First-principles data

At the PET-MAD, harmonic (on a structure that the potential relaxed and DFT didn't) level, orthorhombic SbTi₄W (Cmmm) shows a first phononic band gap edge ratio from a machine-learned interatomic potential (upper/lower, 1 when there is no gap) of 1, a zero-point energy from a machine-learned potential of 35.1 meV/atom, a MLIP vibrational entropy S_vib at 298 K of 183.6 J/(mol K) and a harmonic vibrational heat capacity at T = 298 K using a machine-learning force field (MLFF) of 138.6 J/(mol K). At the PET-OMAD-S (machine-learned potential) level, cubic Ir₆NbV (Fm-3m) shows a direction-averaged CLTE at 300 K of 7.836 ppm/K, a mode-averaged Grüneisen parameter at T = 300 K of 2.681, a Cp at 300 K of 193.36 J/(mol K) and an entropy at 298.15 K of 267.44 J/(mol K). In experiments on Na2O (Fm-3m), the heat capacity is 68.2 J/(mol K) (C1 type, 298 K) and the standard entropy is 75.1 J/(mol K) (298 K). At the GGA-PBEsol level, cubic Na₂O (Fm-3m) shows a minimum optical phonon frequency ω_min at the Γ point (imaginary modes negative) of 238.4 cm^-1, a direction-averaged CLTE at 300 K of 27.01 ppm/K, a mode-averaged Grüneisen parameter at T = 300 K of 1.508, a Cp at 300 K of 69.27 J/(mol K) and an entropy at 298.15 K of 75.24 J/(mol K). Measurements on RbBr (Fm-3m) find a linear thermal expansion coefficient of 38.3 10⁻⁶/K (298 K), a Grüneisen parameter of 1.46 (NaCl structure, high-temperature limit), a heat capacity of 52.84 J/(mol K) (298 K) and a standard entropy of 108.3 J/(mol K) (298.2 K, heat capacity integration). At the DFT-LDA level, rock-salt RbBr (Fm-3m) shows a direction-averaged CLTE at 300 K of 29.43 ppm/K, a mode-averaged Grüneisen parameter at T = 300 K of 1.485, a Cp at 300 K of 51.20 J/(mol K) and an entropy at 298.15 K of 103.00 J/(mol K). As measured, PbCl2 (Pnma) has a heat capacity of 76.99 J/(mol K) (298 K). At the PET-MAD, harmonic, at constant volume, on a structure that the potential relaxed and DFT didn't level, PbCl2 (Fm-3m) shows a harmonic vibrational heat capacity at T = 298 K using a machine-learning force field (MLFF) of 72.9 J/(mol K). In the lab, MgO3Si (akimotoite, R-3) at ambient pressure shows a standard entropy of 54.013 J/(mol K) (298 K). At the GGA-PBEsol level, akimotoite (MgO₃Si) (R-3) (at 3 gigapascals) shows an entropy at 298.15 K of 53.20 J/(mol K). At the PBEsol, harmonic level, cubic Cl₆Cs₂LiSc (Fm-3m) shows an ω_upper/ω_lower for the first phonon band gap (PBEsol, 1 if none) of 1.17, a phonon zero-point energy (ZPE) with the PBEsol functional of 25.6 meV/atom, a vibrational entropy at 298 K (PBEsol) of 401 J/(mol K), a harmonic Cv(298 K) from PBEsol of 238 J/(mol K) and a DFT-PBEsol octahedral libration (tilt) frequency (imaginary values given as negative) of 61 cm^-1. As measured, FLi (Fm-3m) has a linear thermal expansion coefficient of 37 10⁻⁶/K (273 to 373 K), a Grüneisen parameter of 1.64 (rock-salt, thermodynamic, from thermal expansion, compressibility and specific heat), a heat capacity of 42 J/(mol K) (300 K) and a standard entropy of 35.9 J/(mol K) (cubic, 298 K). At the PET-OMAD-S (machine-learned potential) level, B1 FLi shows a direction-averaged CLTE at 300 K of 33.05 ppm/K, a mode-averaged Grüneisen parameter at T = 300 K of 1.869, a Cp at 300 K of 42.90 J/(mol K) and an entropy at 298.15 K of 35.88 J/(mol K). At the PET-OMAD-S (machine-learned potential) level, alpha2-AlTi₃ (at 4.5 gigapascals) shows an entropy at 298.15 K of 99.72 J/(mol K). At the PBEsol, quasi-harmonic to first order, at constant pressure level, monoclinic ScZr (C2/m) shows a molar heat capacity Cp at 300 K using the PBEsol functional of 49.6 J/(mol K). According to a learned potential, harmonic, at constant volume, on a structure that the potential relaxed and DFT didn't, tetragonal BF₄Li (I4₁/amd) has a harmonic vibrational heat capacity at T = 298 K using a machine-learning force field (MLFF) of 105.0 J/(mol K). According to PET-OMAD, quasi-harmonic to first order, at constant pressure, on a structure that the potential relaxed and DFT didn't, hexagonal Cu₂Sr (P6/mmm) has a constant-pressure heat capacity at 300 K from a machine-learning potential of 74.4 J/(mol K). According to PET-OMat, quasi-harmonic to first order, at constant pressure (on a structure that the potential relaxed and DFT didn't), orthorhombic AlGeSiTh (Cmcm) has a constant-pressure heat capacity at 300 K from a machine-learning potential of 94.4 J/(mol K). According to GGA-PBEsol, trigonal Se₂Sn₃Te (P-3m1) has an entropy at 298.15 K of 290.34 J/(mol K). According to GGA-PBEsol, rock-salt HfB (Fm-3m) has a direction-averaged CLTE at 300 K of 5.940 ppm/K, a mode-averaged Grüneisen parameter at T = 300 K of 1.321, a Cp at 300 K of 41.14 J/(mol K) and an entropy at 298.15 K of 47.02 J/(mol K). At the PET-MAD, harmonic (on a structure that the potential relaxed and DFT didn't) level, Hf2BeZnB (Amm2) (element: Zn) shows a first phononic band gap edge ratio from a machine-learned interatomic potential (upper/lower, 1 when there is no gap) of 1.92, a zero-point energy from a machine-learned potential of 52.2 meV/atom, a MLIP vibrational entropy S_vib at 298 K of 131.5 J/(mol K), a harmonic vibrational heat capacity at T = 298 K using a machine-learning force field (MLFF) of 103.5 J/(mol K), a MLIP-predicted mean zinc phonon frequency of 151 cm^-1 and a single-axis rms vibrational amplitude of zinc at 298 K with a machine learning interatomic potential of 0.080 Å. At the PBEsol, quasi-harmonic to first order, at constant pressure, with the electrons' part, if any level, orthorhombic C₂CoLu (Amm2) shows a molar heat capacity Cp at 300 K using the PBEsol functional of 75.2 J/(mol K). According to a learned potential, harmonic, on a structure that the potential relaxed and DFT didn't, tetragonal BGa₂LaTc₂ (P4/mmm) (at: A) has a first phononic band gap edge ratio from a machine-learned interatomic potential (upper/lower, 1 when there is no gap) of 1.26, a zero-point energy from a machine-learned potential of 43.3 meV/atom, a MLIP vibrational entropy S_vib at 298 K of 171.0 J/(mol K) and a lowest phonon frequency at the A point from a machine-learned potential (negative if imaginary) of 84 cm^-1. Experiment gives Ru (hcp, P63/mmc) at ambient pressure a standard entropy of 28.53 J/(mol K) (298 K). According to PET-OMAD-S (machine-learned potential), hexagonal close-packed Ru (at 6 gigapascals) has an entropy at 298.15 K of 26.03 J/(mol K). Measurements on AgBr (Fm-3m) find a linear thermal expansion coefficient of 34.8 10⁻⁶/K, a Grüneisen parameter of 2.1 (from thermal expansion, compressibility and heat capacity), a heat capacity of 52.4 J/(mol K) (298.15 K, evaluated compilation) and a standard entropy of 107.1 J/(mol K) (298.15 K, evaluated compilation). According to GGA-PBEsol, rock-salt AgBr (Fm-3m) has a direction-averaged CLTE at 300 K of 28.18 ppm/K, a mode-averaged Grüneisen parameter at T = 300 K of 2.484, a Cp at 300 K of 52.30 J/(mol K) and an entropy at 298.15 K of 103.52 J/(mol K). At the PBEsol, harmonic level, rhombohedral B₂BiLuO₆ (R-3) shows an ω_upper/ω_lower for the first phonon band gap (PBEsol, 1 if none) of 1.28, a phonon zero-point energy (ZPE) with the PBEsol functional of 87.1 meV/atom, a vibrational entropy at 298 K (PBEsol) of 200 J/(mol K) and a harmonic Cv(298 K) from PBEsol of 169 J/(mol K). At the GGA-PBEsol level, CsCl-type CdSc shows a direction-averaged CLTE at 300 K of 12.49 ppm/K, a mode-averaged Grüneisen parameter at T = 300 K of 1.478, a Cp at 300 K of 50.20 J/(mol K) and an entropy at 298.15 K of 80.50 J/(mol K). At the a learned potential, quasi-harmonic to first order, at constant pressure, on a structure that the potential relaxed and DFT didn't level, tetragonal B₄Ir₄Lu (P4₂/n) shows a constant-pressure heat capacity at 300 K from a machine-learning potential of 190.8 J/(mol K). As measured, GaHO2 (Pnma) has a standard entropy of 51.6 J/(mol K) (298.15 K, low-temperature heat capacity calorimetry). According to PET-MAD, harmonic (on a structure that the potential relaxed and DFT didn't), rhombohedral GaHO₂ (R3m) has a first phononic band gap edge ratio from a machine-learned interatomic potential (upper/lower, 1 when there is no gap) of 1.05, a zero-point energy from a machine-learned potential of 127.6 meV/atom, a MLIP vibrational entropy S_vib at 298 K of 51.6 J/(mol K) and a harmonic vibrational heat capacity at T = 298 K using a machine-learning force field (MLFF) of 58.4 J/(mol K). At the PET-MAD, harmonic (on a structure that the potential relaxed and DFT didn't) level, monoclinic Ba(OH)₂·H₂O (Pm) shows a first phononic band gap edge ratio from a machine-learned interatomic potential (upper/lower, 1 when there is no gap) of 1.08, a zero-point energy from a machine-learned potential of 176.3 meV/atom, a MLIP vibrational entropy S_vib at 298 K of 142.4 J/(mol K) and a harmonic vibrational heat capacity at T = 298 K using a machine-learning force field (MLFF) of 114.4 J/(mol K). In experiments on NaSbZn (P4/nmm), the volume is 24.61 Å³/atom (diffraction). According to PET-OMAD, anharmonic (SCPH), at 300 K (on a structure that the potential relaxed and DFT didn't), hexagonal NaSbZn (P6₃mc) (temperature: 300) has a mean atomic volume at 300 K by SCPH with a machine-learned force field (MLFF) of 22.66 Å³/atom and a MLP-based SCPH phonon entropy Sph at 300 K of 117.6 J/(mol K). According to GGA-PBEsol, rhombohedral ClNSr₂ (R-3m) has a minimum optical phonon frequency ω_min at the Γ point (imaginary modes negative) of 108.2 cm^-1, a direction-averaged CLTE at 300 K of 16.23 ppm/K, a linear thermal expansion coefficient perpendicular to the c axis at 300 K of 14.61 ppm/K, a linear thermal expansion coefficient parallel to the c axis at 300 K of 19.49 ppm/K, a mode-averaged Grüneisen parameter at T = 300 K of 1.509 and a Cp at 300 K of 94.64 J/(mol K). According to PET-OMAD-S (machine-learned potential), LiBeP (P4/nmm) has a minimum optical phonon frequency ω_min at the Γ point (imaginary modes negative) of 203.0 cm^-1, a direction-averaged CLTE at 300 K of 20.58 ppm/K, a linear thermal expansion coefficient perpendicular to the c axis at 300 K of 18.08 ppm/K, a linear thermal expansion coefficient parallel to the c axis at 300 K of 25.58 ppm/K, a mode-averaged Grüneisen parameter at T = 300 K of 1.405 and a Cp at 300 K of 61.23 J/(mol K). At the PET-OMAD-S (machine-learned potential) level, BaMg2Bi2 (P-3m1) shows an entropy at 298.15 K of 220.40 J/(mol K). According to PET-OMat, quasi-harmonic to first order, at constant pressure (on a structure that the potential relaxed and DFT didn't), hexagonal Hf₆OsSb₂ (P-62m) has a constant-pressure heat capacity at 300 K from a machine-learning potential of 219.6 J/(mol K). According to PBEsol, harmonic, rhombohedral BaLi₂Zn₂ (R-3m) (element: Ba) has an ω_upper/ω_lower for the first phonon band gap (PBEsol, 1 if none) of 1.18, a phonon zero-point energy (ZPE) with the PBEsol functional of 32.2 meV/atom, a vibrational entropy at 298 K (PBEsol) of 186.5 J/(mol K), a harmonic Cv(298 K) from PBEsol of 115.0 J/(mol K) and a normalized first moment of the Ba partial phonon DOS (PBEsol) of 59 cm^-1. Experimentally, Al (Fm-3m) at ambient pressure has a linear thermal expansion coefficient of 23.1 10⁻⁶/K (293 K) and a standard entropy of 28.33 J/(mol K) (298.15 K). Experimentally, Al (fcc, Fm-3m) at ambient pressure has a Grüneisen parameter of 2.17 and a heat capacity of 24.4 J/(mol K) (298 K). According to PET-OMAD-S (machine-learned potential), Al (Fm-3m) (at 5 GPa) has a direction-averaged CLTE at 300 K of 15.91 ppm/K, a mode-averaged Grüneisen parameter at T = 300 K of 2.080, a Cp at 300 K of 22.93 J/(mol K) and an entropy at 298.15 K of 24.11 J/(mol K).